Simulation summary

2H-SiC in P63mc, +1.5% biaxial strain in the (0001) plane by PBEsol -> lowest optical phonon at the zone centre (negative if imaginary) 254.0 cm⁻¹, mean electronic relative permittivity 7.167, long-wavelength refractive index (mean over directions) 2.677, birefringence (extraordinary less ordinary index) 0.047; vs measured: unstrained SiC (2H, P63mc): electronic permittivity 6.51 (in the basal plane), refractive index 2.6686 (at 500 nm); unstrained SiC (phase not stated): size of the birefringence 0.043 (single crystal, at 589 nm)
rock-salt PbTe in Fm-3m, +0.75% biaxial strain in the (001) plane by PBEsol -> lowest optical phonon at the zone centre (negative if imaginary) 33.82 cm⁻¹
Al2GaN2As in I-4m2 by PET-MAD-S 1.6 (machine-learned potential) -> lowest optical phonon at the zone centre (negative if imaginary) 144.8 cm⁻¹
NiCaCl3 in Pm-3m by PBEsol -> lowest optical phonon at the zone centre (negative if imaginary) -117.0 cm⁻¹
CdO in Fm-3m, -1.5% biaxial strain in the (111) plane by SevenNet-0 (machine-learned potential) -> lowest optical phonon at the zone centre (negative if imaginary) 244.2 cm⁻¹
InAl3P4 in P-4m2 by PBEsol -> lowest optical phonon at the zone centre (negative if imaginary) 75.96 cm⁻¹, mean lattice thermal conductivity at 300 K 27.89 W/(m K), lattice thermal conductivity across the c axis at 300 K 33.40 W/(m K), lattice thermal conductivity along the c axis at 300 K 16.87 W/(m K), mean lattice thermal conductivity at 300 K with a single isotope of each element 27.93 W/(m K)
C, sheet, +2% uniaxial strain in its plane, at right angles to a shortest lattice vector, other dimensions held by PBEsol -> lowest optical phonon at the zone centre (negative if imaginary) 875.7 cm⁻¹
Pb3Na in Pm-3m by PBE -> lowest optical phonon at the zone centre (negative if imaginary) 46.20 cm⁻¹
hexagonal close-packed Re, +2.4% biaxial strain in the (0001) plane by PET-OMAD-S (machine-learned potential) -> lowest optical phonon at the zone centre (negative if imaginary) 111.5 cm⁻¹
ZrSiC2 in R3m by PET-MAD-S 1.6+D3(BJ) (machine-learned potential) -> lowest optical phonon at the zone centre (negative if imaginary) 154.0 cm⁻¹
ScInN2 in P3m1 by PBE -> lowest optical phonon at the zone centre (negative if imaginary) 120.2 cm⁻¹, mean electronic relative permittivity 6.916, long-wavelength refractive index (mean over directions) 2.630
NbTiCN in P3m1 by PBEsol -> lowest optical phonon at the zone centre (negative if imaginary) 137.0 cm⁻¹, resistivity from phonons at 300 K (in the basal plane) 37.46 μΩ cm, resistivity from phonons at 300 K (along c) 34.42 μΩ cm, electron-phonon coupling constant λ 0.532, electrons' mean free path at 300 K 3.629 nm
NiAs-type NiTe in P63/mmc by PBE -> lowest optical phonon at the zone centre (negative if imaginary) 113.9 cm⁻¹
zinc-blende BeSe, +1.5% shear strain between [110] and [001] by PBEsol -> lowest optical phonon at the zone centre (negative if imaginary) 503.9 cm⁻¹, mean electronic relative permittivity 6.122, long-wavelength refractive index (mean over directions) 2.474; vs measured: unstrained BeSe (F-43m): electronic permittivity 6.1
Ca3BN3 in P4/mmm, -3.6% biaxial strain in the (001) plane by PBEsol -> lowest optical phonon at the zone centre (negative if imaginary) 103.2 cm⁻¹
Ga2AlPAs2 in I-4m2 by PBEsol -> lowest optical phonon at the zone centre (negative if imaginary) 80.30 cm⁻¹, mean lattice thermal conductivity at 300 K 35.50 W/(m K), lattice thermal conductivity across the c axis at 300 K 39.62 W/(m K), mean lattice thermal conductivity at 300 K with a single isotope of each element 36.30 W/(m K)
Ge9Si in Imm2 by GFN1-xTB (tight binding) -> lowest optical phonon at the zone centre (negative if imaginary) 55.55 cm⁻¹
A15 IrMo3 by CHGNet 0.3.0 (machine-learned potential) -> lowest optical phonon at the zone centre (negative if imaginary) 67.52 cm⁻¹
Sb2GaP2As in I-4m2 by PET-MAD-S 1.6 (machine-learned potential) -> lowest optical phonon at the zone centre (negative if imaginary) -49.42 cm⁻¹
HgH2 in P42/mnm by PBEsol -> lowest optical phonon at the zone centre (negative if imaginary) 30.70 cm⁻¹
hcp Cd in P63/mmc, at 1 GPa by PBE+D4 -> lowest optical phonon at the zone centre (negative if imaginary) 44.25 cm⁻¹
double perovskite InNaRb2F6 by PBEsol -> lowest optical phonon at the zone centre (negative if imaginary) 16.23 cm⁻¹
MoNb in Cmme by PBEsol -> lowest optical phonon at the zone centre (negative if imaginary) 107.8 cm⁻¹, electron-phonon coupling constant λ 0.338, electrons' mean free path at 300 K 11.90 nm
ZrSnSe4 in I-4 by LDA -> lowest optical phonon at the zone centre (negative if imaginary) 36.16 cm⁻¹
TiSiC2 in P-4m2 by PBEsol -> lowest optical phonon at the zone centre (negative if imaginary) 256.0 cm⁻¹
α-cristobalite SiO2 in P41212 by PET-OMAD-S (machine-learned potential) -> lowest optical phonon at the zone centre (negative if imaginary) 38.68 cm⁻¹
Lu in P63/mmc, +3% biaxial strain in the (0001) plane by PBEsol -> lowest optical phonon at the zone centre (negative if imaginary) 75.54 cm⁻¹, resistivity from phonons at 300 K (in the basal plane) 53.14 μΩ cm, resistivity from phonons at 300 K (along c) 22.33 μΩ cm, electron-phonon coupling constant λ 0.517, electrons' mean free path at 300 K 2.957 nm; vs measured: unstrained Lu (P63/mmc): resistivity 76.6 μΩ cm (in the basal plane, 295 K, handbook value), resistivity 34.7 μΩ cm (single crystal, along c, 298 K), electron–phonon coupling constant 0.31
cubic SrF2 in Fm-3m, at 3 GPa by PBE -> lowest optical phonon at the zone centre (negative if imaginary) 237.0 cm⁻¹
ZnKAs in P63/mmc, +1% uniaxial strain along [0001] by PBEsol -> lowest optical phonon at the zone centre (negative if imaginary) 42.94 cm⁻¹, mean lattice thermal conductivity at 300 K 2.955 W/(m K), lattice thermal conductivity across the c axis at 300 K 3.918 W/(m K), lattice thermal conductivity along the c axis at 300 K 1.030 W/(m K), mean lattice thermal conductivity at 300 K with a single isotope of each element 2.989 W/(m K)
GaInNAs in Pmm2 by PBEsol -> lowest optical phonon at the zone centre (negative if imaginary) 77.31 cm⁻¹
zinc-blende CdTe in F-43m, -2% uniaxial strain along [111] by PBEsol -> lowest optical phonon at the zone centre (negative if imaginary) 143.4 cm⁻¹, lattice thermal conductivity across the c axis at 300 K 6.016 W/(m K), lattice thermal conductivity along the c axis at 300 K 6.134 W/(m K); vs measured: unstrained CdTe (F-43m): thermal conductivity 7.5 W/(m K) (300 K); unstrained CdTe (sphalerite, F-43m): thermal conductivity 5.85 W/(m K) (300 K)
WTaO4 in I-4m2 by PET-MAD-S 1.6 (machine-learned potential) -> lowest optical phonon at the zone centre (negative if imaginary) 76.22 cm⁻¹